AM05 gives V2Te (I4/mmm) a density of states within about 0.2 eV of the Fermi level of 1.187 states/eV per atom and a mean Fermi velocity of 2.864 10⁵ m/s.
AM05 predicts that CoPd (Pm-3m) (on the lattice of CoNi) has a density of states within about 0.2 eV of the Fermi level of 1.603 states/eV per atom, a mean Fermi velocity of 2.714 10⁵ m/s, a spin polarisation near the Fermi level of -54.01 % and a largest spin moment on one atom of 1.592 μB. Measurements on unstrained Co0.5Pd0.5 (alloy, Fm-3m) find an ordered moment of 1.97 μB (for Co, magnetic diffuse neutron scattering).
MS-PBEl predicts that BaPbMnZn2As2O2 (I4mm) has a density of states within about 0.2 eV of the Fermi level of 0.087 states/eV per atom, a spin polarisation near the Fermi level of 15.53 % and a largest spin moment on one atom of 4.349 μB.
LDA predicts that NaMoCl6 (R-3) (+3% uniaxial strain along [0001], other dimensions held) has a density of states within about 0.2 eV of the Fermi level of 0.744 states/eV per atom, a spin polarisation near the Fermi level of 93.19 %, a largest spin moment on one atom of 0.807 μB, an energy relative to the unstrained cell of 2.822 meV/atom and a uniaxial stress, positive in tension of 1.184 GPa.
r2SCAN+D3(BJ) gives ScPd2ZnGa2 (P-3m1) (on the lattice of ScPd2AgGa2) a density of states within about 0.2 eV of the Fermi level of 0.486 states/eV per atom.
r2SCAN+rVV10+SOC predicts that CrGa2Te4 (P-3m1) has a density of states within about 0.2 eV of the Fermi level of 0.350 states/eV per atom, a largest spin moment on one atom of 3.731 μB and a largest orbital moment on one atom, in size of 0.043 μB.
HSE06 gives a (10-10)-oriented surface of Nb2RuAl3 (P63/mmc) (13.4 Å film) a density of states within about 0.2 eV of the Fermi level of 0.501 states/eV per atom.
PBEsol gives ScZn2 (P-62m) a density of states within about 0.2 eV of the Fermi level of 0.486 states/eV per atom.
r2SCAN+rVV10 gives Co2SSe2 (R-3m) (on the lattice of Mn2SSe2) a density of states within about 0.2 eV of the Fermi level of 0.264 states/eV per atom.
HSE06 gives SrNiGe3 (I4mm) a density of states within about 0.2 eV of the Fermi level of 0.267 states/eV per atom.
HSE06 predicts that the (100) surface of YGe (Pnma) (7.9 Å film) has a density of states within about 0.2 eV of the Fermi level of 0.573 states/eV per atom.
PBEsol gives NbPt (P4/nmm) a density of states within about 0.2 eV of the Fermi level of 0.647 states/eV per atom, a mean Fermi velocity of 4.762 10⁵ m/s, a shear modulus (Hill average) of 67.13 GPa, a Young's modulus (Hill average) of 183.9 GPa, an elastic constant C11 of 360.4 GPa and an elastic constant C12 of 142.4 GPa.